DFT results

inverse spinel magnesium gallium oxide (Imma, orthorhombic) / hybrid DFT (HSE06) / volume 10.1 Å³ per atom
YScGe (I4/mmm) / DFT (r2SCAN) / volume 23.3 Å³ per atom
BeCdSn2SbAs3 (Cm, monoclinic), ε_biax = -1.2% in the (001) plane / DFT (r2SCAN) / volume 26.2 Å³ per atom
MgS (magnesium monosulfide) (Pmmn, orthorhombic) / DFT (r2SCAN) / volume 24.4 Å³ per atom [experiment: MgS (Fm-3m): volume = 17.61 Å³/atom (diffraction)]
SnSi5C6 (C222, orthorhombic) / GFN1-xTB (tight binding) / volume 11.5 Å³ per atom
inverse spinel cobalt ferrite (Imma, orthorhombic) / LAK / volume 10.7 Å³ per atom
Bi7FeSb24S48 (P1, triclinic) / r2SCAN+rVV10 / volume 25.0 Å³ per atom
ordered Ta0.5Nb0.5CoSi (P-4m2, tetragonal), ε_biax = +1.5% in the (001) plane / r2SCAN+rVV10 / volume 14.9 Å³ per atom
MnPdCuGe2 (I-4m2, tetragonal) / HSE03 / volume 16.4 Å³ per atom
YSc2As (Cmcm, orthorhombic) / DFT (r2SCAN) / volume 23.4 Å³ per atom
ordered Mg1.5Cd1.5Zn2Sn (I4/mmm, tetragonal) / DFT (PBEsol) / volume 19.5 Å³ per atom
BaCuSi (P6_3/mmc, hexagonal) / r2SCAN+SOC / volume 25.2 Å³ per atom
Cs2TaBr4F2 (C2/m, monoclinic) / r2SCAN+rVV10 / volume 31.8 Å³ per atom
Nb2PtGa (P2_1/m, monoclinic) / DFT (r2SCAN) / volume 16.3 Å³ per atom
CaCuIn6 (P4/mmm, tetragonal) / DFT (r2SCAN) / volume 25.1 Å³ per atom
BaFeF5 (P2_1/c, monoclinic) / r2SCAN+U / volume 15.3 Å³ per atom [experiment: volume = 15.30 Å³/atom (diffraction)]
CsNaTcO4 (I-4, tetragonal) / r2SCAN+rVV10 / volume 23.6 Å³ per atom
RbTlTe (R3m, rhombohedral) / PET-OMAD-S (machine-learned potential) / volume 41.5 Å³ per atom
La3In (I4/mmm, tetragonal) / DFT (r2SCAN) / volume 32.5 Å³ per atom [experiment: La3In (Pm-3m): volume = 32.88 Å³/atom (diffraction)]
Mn0.5V0.5B2 (P6/mmm, hexagonal), randomly mixed alloy / DFT (r2SCAN) / volume 7.8 Å³ per atom
MnNi2As (P4/mmm), -0.8% biaxial strain in the (001) plane / DFT (PBEsol) / volume 11.5 Å³ per atom
Ca2PtCu3Ga4 (P-4m2) / DFT (r2SCAN) / volume 17.6 Å³ per atom
Y3Mg3RhCuAl (P-6, hexagonal) / DFT (r2SCAN) / volume 22.0 Å³ per atom
In4Al2P3Sb2As (R3, rhombohedral) / PET-OMAD-S (machine-learned potential) / volume 26.7 Å³ per atom
NaRuP2O7 (C2, monoclinic) / DFT (r2SCAN) / volume 11.2 Å³ per atom
Sr2Lu2O5 (Pbam, orthorhombic) / DFT (r2SCAN) / volume 15.1 Å³ per atom
Cu3Ga2P4 (R-3m) / r2SCAN+rVV10 / volume 16.9 Å³ per atom
LiB5O7(OH)2 (P21/c) / DFT (r2SCAN) / volume 10.0 Å³ per atom [experiment: volume = 10.04 Å³/atom (diffraction)]
Ti5NbCo6 (Immm, orthorhombic) / BLYP / volume 13.6 Å³ per atom
Heusler Co2MnGa (Fm-3m, cubic) / r2SCAN-L / volume 11.5 Å³ per atom
CrFeCo2 (Imm2, orthorhombic) / DFT (r2SCAN) / volume 11.6 Å³ per atom
VNiGe (P2_1/m, monoclinic) / r2SCAN+rVV10 / volume 12.4 Å³ per atom